First-principles data

## Pt₂CoTe₆ [P3̄1m]
r2SCAN+rVV10 results
width of hyperbolic range: 0.00 eV
mean interband ε2 from 800 to 2500 nm: 30

## KEuMnH6 [F-43m]
DFT-r2SCAN results
field gradient Vzz (H): 0.74 ×10²¹ V/m²
field gradient's asymmetry (H): 0.19
quadrupole coupling size (H): 0.051 MHz
highest NQR line (H): 0.041 MHz

## C₁₁H₇Co₂N₃O₇ [P1̄]
r2SCAN+rVV10 results
Curie Weiss temperature: -13 K

## CuSrS₂ [P4/nmm]
DFT-HSE06 results
computed band gap: 0.00 eV

## CuYbGe [P6₃/mmc]
DFT-PBEsol results
volume: 17.6 Å³/atom
observed: CuYbGe (P63mc): volume = 18.04 Å³/atom (diffraction)

## HfSnSe4 [P2/m]
r2SCAN+rVV10 results
field gradient Vzz (Hf): 6.20 ×10²¹ V/m²
field gradient's asymmetry (Hf): 0.83
quadrupole coupling size (Hf): 505 MHz
highest NQR line (Hf): 100 MHz
field gradient Vzz (Sn): 6.69 ×10²¹ V/m²
field gradient's asymmetry (Sn): 0.13

## PdBaAsO₆ [P312]
DFT-r2SCAN results
Curie temperature: 90 K
mean field temperature: 134 K
Curie Weiss temperature: 134 K
magnon bandwidth: 106 meV

## GaCo₂Hf₂ [Immm]
DFT-r2SCAN results
field gradient Vzz (Hf): 6.71 ×10²¹ V/m²
field gradient's asymmetry (Hf): 0.79
quadrupole coupling size (Hf): 546 MHz
highest NQR line (Hf): 109 MHz
field gradient Vzz (Co): 2.53 ×10²¹ V/m²
field gradient's asymmetry (Co): 0.63

## Ga₃Ni₃Co₃ZrHf₂ [Imm2]
AM05 results
remark: doubtful: it includes the strain energy of another functional's geometry
formation energy: -0.53 eV/atom

## NaNdS2 [R-3m]
DFT-r2SCAN results
vibrational free energy (50 K): 31 meV/atom
vibrational free energy (100 K): 27 meV/atom
vibrational free energy (200 K): 9 meV/atom
vibrational free energy (298 K): -20 meV/atom
vibrational free energy (600 K): -153 meV/atom
vibrational free energy (1000 K): -388 meV/atom

## TlRb₂AsF₆ [R3]
DFT-HSE06 results
computed least direct gap: 5.60 eV
computed band gap with spin-orbit coupling: 5.08 eV
computed least direct gap with spin-orbit coupling: 5.16 eV

## B₄P₂AsSb [Pmm2], at 5 GPa
DFT-PBEsol results
lowest optical phonon at the zone centre (negative if imaginary): 133.7 cm⁻¹
mean lattice thermal conductivity at 300 K: 205.7 W/(m K)
mean lattice thermal conductivity at 300 K with a single isotope of each element: 248.0 W/(m K)